DFT results

Compound  Symmetry  System  Functional  Remark  Result  experiment
AgIr(SO4)2  C2/m  Ir on Ag's site, in the growth that favours it most  r2SCAN with HSE06 band edges  further charges may be stable  defect formation enthalpy with the Fermi energy at midgap 4.25 eV  -
MoWS4  P-3m1  -  r2SCAN+rVV10  -  E above hull 0.0 meV/atom; E_coh 5.40 eV/atom; mass per unit volume 6.24 g cm⁻³; SOC-corrected formation energy -0.941 eV/atom  -
Al3AuRh2Zr3  P-62m  -  PBEsol  doubtful: the average over energy may be far from the value at the Fermi level itself, and can even change the other way  electronic density of states near the Fermi level (within about 0.2 eV) 0.380 states/eV per atom  -
lutetium oxyselenide (Lu2O2Se)  P-3m1  N_{O} center  the study of a defect in DD-RSH-CAM (with r2SCAN+rVV10's lattice and size correction)  -  acceptor charge transition level (CTL) of the defect above EV in DD-RSH-CAM 0.55 eV; deepest defect level from the nearest band edge (DD-RSH-CAM) 0.55 eV  -
CsHI2  I4/mcm  -  EV93  -  electron effective mass m* 0.74 m_0  -
Ta2Ba4O9  P-3c1  -  r2SCAN  -  high-frequency dielectric constant ε∞ 3.80; min ω_opt(Γ) 38 1/cm; ω_max(Γ) with LO–TO splitting 744 1/cm  -
Ti3VC2Si2  Pmm2  -  PBEsol  -  volume 12.9 Å3/atom  -
MoNbMg2O6  R3  at 600 K  r2SCAN+U  -  κL along a in a single 100 nm grain 3.3 W/(m·K); intragrain lattice thermal conductivity along b for a grain size of 100 nm 3.3 W/(m·K); grain-interior phonon thermal conductivity parallel to c at 100 nm grain size 3.6 W/(m·K)  -
Zn3Ir4Si  I4/mmm  -  optB88-vdW  -  E_f -0.30 eV/atom  -
Y3Ru2Sn7  Cmmm  -  r2SCAN  -  Y 4d orbital occupancy per atom 2.1; EF-referenced center of mass of the occupied Y 4d partial DOS -2.33 eV; Ru 4d orbital occupancy per atom 7.6; EF-referenced center of mass of the occupied Ru 4d partial DOS -2.32 eV; Sn 5s orbital occupancy per atom 1.4; EF-referenced center of mass of the occupied Sn 5s partial DOS -7.68 eV  -
C6H8CdN10O2  Fdd2  -  r2SCAN+rVV10  -  volume 10.6 Å3/atom  volume = 11.56 Å³/atom (293 K, diffraction)
wurtzite zinc monosulfide  -  Co_{i} center  r2SCAN, against HSE06's band edges  -  donor ionisation energy (EC − ED) 0.60 eV; energy of the defect's acceptor level (E_VBM = 0) 3.41 eV; distance of the deepest charge transition level from the closer band edge 0.60 eV  -
cubic TmAu(110) on top of tetragonal SnO2(110)  -  -  r2SCAN+rVV10  -  shortest interatomic distance across the interface 2.15 Å; interface dipole potential step ΔV -2.17 eV  -
PtLaGeO  P4/nmm  -  r2SCAN  -  plasma frequency ωp 4.22 eV; vF,rms 6.66 ×10⁵ m/s; ρ0λ product 18.4 ×10⁻¹⁶ Ω m²; lowest free-carrier plasma energy 0.43 eV; Drude plasma energy (maximum over directions) 5.15 eV; figure of merit ρλ along the optimal transport axis 12.3 ×10⁻¹⁶ Ω m²  -
Al2CrNb3B2  P3m1  -  r2SCAN  -  a-axis length 3.125 Å; lattice constant c 13.56 Å; mass per unit volume 5.884 g cm⁻³; mean distance to the closest neighbouring atom 2.316 Å  -
IrCo4Ti  F-43m  -  r2SCAN  -  electronic DOS at the Fermi energy 0.69 per eV per atom  -